## delafossite YCuO2 [R-3m], [11-20] axis strained by +2%, remaining dimensions unchanged
r2SCAN meta-GGA results
lowest zone-center optical phonon frequency (negative if imaginary): 125.3 cm-1
mean clamped-ion dielectric constant: 4.598
zero-frequency electronic refractive index (directional average): 2.144

## monoclinic Ga2S3 [Cc], -0.5% uniaxial strain along [010]
DFT (PBEsol) results
lowest zone-center optical phonon frequency (negative if imaginary): 67.58 cm-1

## C7H3F2N [P2_1/m], under 3 GPa
PET-OMAD-S+D3(BJ) (machine-learned potential) results
lowest zone-center optical phonon frequency (negative if imaginary): 35.49 cm-1

## argutite (germanium(IV) oxide), [001], [110] shear strain component = +1.5%
r2SCAN meta-GGA results
lowest zone-center optical phonon frequency (negative if imaginary): 167.0 cm-1
mean clamped-ion dielectric constant: 4.009
zero-frequency electronic refractive index (directional average): 2.002
measured: unstrained GeO2 (P42/mnm): electronic permittivity = 4.1 (in the basal plane); unstrained GeO2 (crystalline, 6-coordinated Ge, P42/mnm): refractive index = 2.016 (at 589 nm, mean over crystal directions if anisotropic)

## cadmium carbodiimide [R-3m], -1.5% [11-20] uniaxial strain
r2SCAN meta-GGA results
lowest zone-center optical phonon frequency (negative if imaginary): 191.1 cm-1
mean clamped-ion dielectric constant: 4.150
zero-frequency electronic refractive index (directional average): 2.037

## Au2TiSe3 [Imm2]
DFT (PBEsol) results
lowest zone-center optical phonon frequency (negative if imaginary): -38.27 cm-1

## ordered In0.75Ga0.25P0.75As0.25 [Amm2]
HSE06 hybrid DFT results
lowest zone-center optical phonon frequency (negative if imaginary): 56.27 cm-1

## PdIn2 [I4/mcm], (100) plane strained biaxially by +1.6%, remaining dimensions unchanged
r2SCAN meta-GGA results
lowest zone-center optical phonon frequency (negative if imaginary): 69.45 cm-1

## Rh2In3 [P-3m1], [0001] axis strained by -2.4%, remaining dimensions unchanged
r2SCAN meta-GGA results
lowest zone-center optical phonon frequency (negative if imaginary): 106.1 cm-1

## trilithium antimonide [Fm-3m]
optPBE-vdW results
lowest zone-center optical phonon frequency (negative if imaginary): 163.2 cm-1

## tantalum(IV) fluoride [I4/mmm]
rVV10 results
lowest zone-center optical phonon frequency (negative if imaginary): 105.8 cm-1

## Al3B2As5 [R3m], biaxial ε∥ = +2.4%, (10-10) plane
DFT (PBEsol) results
lowest zone-center optical phonon frequency (negative if imaginary): 51.84 cm-1

## NbPt4 [I4/m]
HISS results
lowest zone-center optical phonon frequency (negative if imaginary): 93.80 cm-1

## La2AuAl7 [P4mm]
HSE06 hybrid DFT results
lowest zone-center optical phonon frequency (negative if imaginary): 60.24 cm-1

## LiLaRu2O6 [P4/mmm]
SevenNet-l3i5 (machine-learned potential) results
lowest zone-center optical phonon frequency (negative if imaginary): -261.8 cm-1

## trititanium tetranitride [Pnma]
r2SCAN meta-GGA results
lowest zone-center optical phonon frequency (negative if imaginary): -64.60 cm-1